Al4Au3Ba2Mg (space group P-4m2) by r2SCAN -> states at Fermi level with spin-orbit coupling 0.57 per eV per atom
FeO6PdTe (space group P42nm) by HSE06 -> sizes of the largest moments within atomic spheres (Fe) 4.02 μB, sizes of the largest moments within atomic spheres (Pd) 0.55 μB
GeIr2LaSi (space group I4mm), Ir_Si^{×} defect, 25-atom cell, μi = μi(pure element) by PBEsol -> defect formation energy 2.05 eV
AgBPd3 (space group Amm2) by r2SCAN -> plasma frequency 5.76 eV, rms Fermi velocity 7.64 ×10⁵ m/s, resistivity times mean free path 11.8 ×10⁻¹⁶ Ω m², lowest plasma frequency 5.40 eV, highest plasma frequency 5.97 eV, resistivity times mean free path along best axis 10.6 ×10⁻¹⁶ Ω m²
Pt2SnSe6 (space group C2/m), at 600 K by r²SCAN+rVV10 -> lattice thermal conductivity (a) 1.2 W/(m K), lattice thermal conductivity (b) 15 W/(m K), lattice thermal conductivity (c) 8.2 W/(m K)
O6ScY3 (space group R-3) by r²SCAN+rVV10 -> volume 14.0 Å³/atom
BaGe3O9Sn (space group P-6c2) by r2SCAN -> electrons per atom (filled shells, Ge 4s) 0.5, band centre from the valence band top (filled shells, Ge 4s) -7.11 eV, electrons per atom (filled shells, Ge 4p) 1.0, band centre from the valence band top (filled shells, Ge 4p) -3.80 eV, electrons per atom (filled shells, O 2p) 5.1, band centre from the valence band top (filled shells, O 2p) -2.03 eV
H6LiNa2Rh (space group Fm-3m), (110) surface plane, 10.2 Å thick film by HSEsol -> surface electron affinity 2.27 eV
ZnO (space group P3m1) by rigid-ion Morse (force field) -> volume 11.7 Å³/atom; vs experiment: ZnO (P63mc): volume 11.90 Å³/atom (298 K, diffraction)
LiNi2P2 (space group I4/mmm) by r2SCAN -> unscreened plasma energy of free electrons 4.51 eV, lowest plasmon 20.47 eV, plasmonic quality −ε1/ε2 at 633 nm 0.60, sunlight absorbed by an opaque piece 45 %, daylight through a 10 nm film 47 %, width of hyperbolic range 0.00 eV
Ag2BaSe2 (space group I41/amd) by r²SCAN+rVV10 shifted to the HSE06 gap -> refractive index at long wavelengths 2.41, electronic permittivity 5.83, refractive index at 589 nm 2.59, birefringence at long wavelengths 0.080, birefringence at 589 nm 0.081, Abbe number 9.6
Sr2AgCuO4 (space group P4/mmm), holes by r²SCAN + spin-orbit coupling (remark: The undoped crystal's own electrons and holes change the coefficient by 10 μV/K or more up to 10²¹ per cm³ at 300 K, up to 10²¹ at 600 K and up to 10²¹ at 900 K, and the second set's often at heavier doping and lower temperature too. Those values hang on the overlap, and on giving electrons and holes the same relaxation time. r2SCAN can close a real gap. HSE06 gives these bands no gap) -> Seebeck coefficient at 600 K (doping 1e+18 per cm³) 13 μV/K, Seebeck coefficient at 600 K (doping 1e+19 per cm³) 13 μV/K, Seebeck coefficient at 600 K (doping 1e+20 per cm³) 13 μV/K, Seebeck coefficient at 600 K (doping 1e+21 per cm³) 10 μV/K
NPZr3 (space group Cmcm) by r2SCAN -> states at the Fermi level per eV per atom of its element (Zr 4d) 0.45, states at the Fermi level per eV per atom of its element (P 3p) 0.081, states at the Fermi level per eV per atom of its element (N 2p) 0.067
GaGeSc (space group Cmmm) by r2SCAN (remark: metallic, and in good metals electrons carry most of the heat) -> bulk over shear modulus 1.96, longitudinal sound speed 4.96 km/s, transverse sound speed 2.73 km/s, mean sound speed 3.04 km/s, Debye temperature 347 K, minimum lattice thermal conductivity 0.85 W/(m K)
LiCaP3O9 (space group P-1) by r2SCAN (remark: without LO-TO splitting) -> top optical phonon 1290 cm-1
Se3W (space group P4/mbm) by PET-OMAD-S (machine-learned potential) -> volume 35.0 Å³/atom